Simulation summary

[r2SCAN] tetragonal Zr2Al in I4/mcm, (101) surface plane, slab: large: energy of oxygen adsorption with the regularized-restored SCAN (r²SCAN) functional = -3.54 eV
[PBEsol] orthorhombic magnesium silicon nitride in Pna21: shear modulus G = 104 GPa, tensile modulus = 260 GPa [experiment: shear modulus 113 GPa (powder), Young's modulus 281 GPa (powder)]
[r2SCAN] triclinic K2CdCr2O8·2H2O in P-1 (remark: without LO-TO splitting): highest optical phonon frequency at Γ = 3343 cm⁻¹
[PET-OMAD-S (machine-learned potential)] hexagonal RbPbBi in P63mc, (11-20) plane strained biaxially by +3%: ΔE vs. the undeformed cell = 5.615 meV per atom, average of the two in-plane principal stresses (tension taken as positive) = 0.765 GPa